Computed values

TiSi2C3 (P3m1) (+0.75% biaxial strain in the (0001) plane) was studied in GGA-PBEsol, where its minimum optical phonon frequency ω_min at the Γ point (imaginary modes negative) equals 133.0 1/cm, its directionally averaged lattice thermal conductivity κL at room temperature equals 116.5 W m-1 K-1, its lattice thermal conductivity perpendicular to the c axis at room temperature equals 145.5 W m-1 K-1, its c-axis κ_lat at room temperature equals 58.35 W m-1 K-1 and its orientation-averaged phonon thermal conductivity at room temperature for isotopically pure material equals 131.4 W m-1 K-1.

Within PET-OMAD, anharmonic (SCPH) (on a structure that the potential relaxed and DFT didn't), the barium copper zirconium sulfide Ba2Cu4Zr3S10 (C2/m) (temperature: 300) is found to have a lowest static mode wavenumber in the superlattice at room temperature from SCPH using a machine-learned force field of 22 1/cm, an anharmonicity measure σ^A at room temperature (SCPH, MLIP) of 0.30, a SCPH phonon free energy at room temperature using a machine learning interatomic potential of -18.1 meV per atom and a dynamical stabilization temperature (SCPH, machine-learned potential) of 0.0 K.

Within r²SCAN, zinc aluminate spinel (Fd-3m) is found to have an ε_inf of 3.22, a frequency of the softest optical mode at the Brillouin-zone center of 193 1/cm and an ω_max(Γ) with LO–TO splitting of 830 1/cm.

Within r2SCAN+rVV10, the sodium aluminum germanide NaAl5Ge (Cmcm) is found to have a mean atomic volume of 19.8 A^3/atom.

Within rev-vdW-DF2, a sheet of WTe2 (two layers, turned 180°, Te over Te) is found to have a computed lowest direct bandgap of 1.133 eV.

Within r²SCAN, KBaTaO4 (I4mm) is found to have a density ρ of 6.42 g/cm^3, an energy above the lowest-energy combination of other phases of -5 meV per atom and an E_coh of 6.15 eV/atom.

Within r²SCAN, Li2CdPb intermetallic (F-43m) is found to have a density ρ of 6.69 g/cm^3, an energy above the lowest-energy combination of other phases of 3 meV per atom, an E_coh of 2.06 eV/atom and a D(EF) of 0.11 per eV per atom.

metallic rhodium (Rh) (Fm-3m) was studied in PET-OMAD-S (machine-learned potential), where its mean atomic volume equals 13.5 A^3/atom. When Rh (Fm-3m) is measured, the volume is 13.75 Å³/atom (diffraction).

Li2ZnTeS (P3m1) was studied in r²SCAN, where its E_f equals -1.08 eV/atom.

Within HSE03, rutile tin(IV) oxide (P42/mnm) is found to have a computed lowest direct bandgap of 2.493 eV. When it is measured, the band gap is 3.6 eV (tetragonal).

RbSr2LuSi2O8 (P-3) was studied in a learned potential, Reuss's bound at 300 K, on a structure that the potential relaxed and DFT didn't, where its Reuss bulk modulus at room temperature from a machine-learning interatomic potential equals 95.6 GPa.

Within r²SCAN, FeSbTe (P21/c) is found to have a mean atomic volume of 21.4 A^3/atom.

Within r2SCAN+rVV10, bismuth oxyselenide (Bi2O2Se) (I4/mmm) is found to have a magnetization M of 0.00 μB per atom.

Within r2SCAN+rVV10, ε-iron monosilicide (non-spin-polarized) is found to have a bulk modulus B0 of 249 GPa. In the lab, FeSi (P213) shows a bulk modulus of 178 GPa (X-ray diffraction in a diamond anvil cell).

A sheet of InGaSeTe (two layers, turned 180°, Te over a hollow) was studied in MACE-MPA-0+D3(BJ) (machine-learned potential), where its interlayer binding energy Eb of the two sheets equals 0.281 J m-2.

Within DD-r2SCANH with spin-orbit coupling, Li3GaB2O6 (I-42d) is found to have a DD-r²SCANH direct–fundamental gap difference Eg,dir − Eg of 0.25 eV.

the cerium rhodium platinum silicide Ce2RhPt4Si3 (P4/nmm) was studied in r²SCAN (remark: the magnetic order is undecided), where its maximum on-site magnetic moment equals 0.90 Bohr magnetons, its net magnetization equals 0.01 T, its abs((N_↑ − N_↓)/(N_↑ + N_↓)) at EF equals 24 % and its energy of the lowest non-ferromagnetic order relative to the ferromagnetic state equals 0.0 meV per magnetic atom.

Within r²SCAN, GaPH2Br2 (Imm2) is found to have a density ρ of 3.17 g/cm^3, an energy above the lowest-energy combination of other phases of -34 meV per atom and an E_coh of 2.81 eV/atom.

the lead indium zirconium sulfide PbIn2Zr2S4 (P-3m1) was studied in r2SCAN+rVV10, from the optical spectrum, where its Drude plasma energy ħω_p equals 4.85 eV.

Y2MgGa2 intermetallic (P4/mbm) was studied in r²SCAN, where its energy width of the hyperbolic regime equals 0.00 eV, its CIE 1976 a,b chroma equals 2, its lightness in CIE L*a*b* colour space equals 74, its smallest principal value of ħω_p equals 2.85 eV, its negative of the ratio of the real to the imaginary part of the permittivity at 250 nm equals 0.30 and its reflectivity R(λ = 250 nm) equals 44 %.

An ultrathin sheet of ordered In0.5Ga0.5Se (P3m1) (1 monolayer) was studied in MACE-MPA-0+D3(BJ) (machine-learned potential), where its cleavage energy equals 0.30 J m-2.

A Ta dopant on a Sn site (TaSn) (site 1 of 2) in tin platinum sulfide SnPtS4 (P3m1) (substituted fraction x = 1/6) was studied in PBE+D3(BJ), where its substitution energy E_sub equals -1.39 eV.

the potassium nickel cobalt selenide KNiCoSe3 (C2221) was studied in r²SCAN, where its density ρ equals 4.54 g/cm^3, its E_coh equals 3.53 eV/atom and its D(EF) equals 0.332 per eV per atom.

Within r²SCAN, the rhenium osmium silicide ReOsSi4 (Cm) is found to have a density ρ of 9.40 g/cm^3, an E_coh of 6.07 eV/atom and a D(EF) of 0.24 per eV per atom.

Pt3Sn/Ru/Pt(111) under −2% strain at 100 °C was studied in RPBE energies in a Boltzmann average over cells with 0 to 3 CO, where its surface coverage of adsorbed CO equals 0.00 ML.

Within r²SCAN, ErPdB4 (I4/mmm) is found to have a density ρ of 8.09 g/cm^3, an energy above the lowest-energy combination of other phases of 42 meV per atom and a D(EF) of 0.21 per eV per atom.

Within rev-vdW-DF2, zinc imide (ZnNH) (P4/nmm) is found to have a density ρ of 4.28 g/cm^3.

Within GGA-PBEsol, the potassium scandium oxide KScO2 (R-3m) is found to have a minimum optical phonon frequency ω_min at the Γ point (imaginary modes negative) of 126.7 1/cm, a directionally averaged lattice thermal conductivity κL at room temperature of 9.099 W m-1 K-1, a lattice thermal conductivity perpendicular to the c axis at room temperature of 10.35 W m-1 K-1, a c-axis κ_lat at room temperature of 6.605 W m-1 K-1 and an orientation-averaged phonon thermal conductivity at room temperature for isotopically pure material of 9.168 W m-1 K-1.

cubic CsO4Cl (F-43m) was studied in GW (G0W0@PBE), where its computed lowest direct bandgap equals 8.666 eV.

Within GGA-PBEsol, wurtzite gallium mononitride (P63mc) (-1.6% (11-20) biaxial strain) (remark: doubtful) is found to have an avg. in-plane stress (+ = tension) of -6.511 GPa.

Within PBEsol with the coupling to phonons, SrAu5 intermetallic (P6/mmm) is found to have an electronic heat capacity coefficient γel of 5.78 mJ/(mol K²).

Within DFT-LDA, the titanium tungsten nitride TiWN (P3m1) is found to have an E_f of -1.07 eV/atom.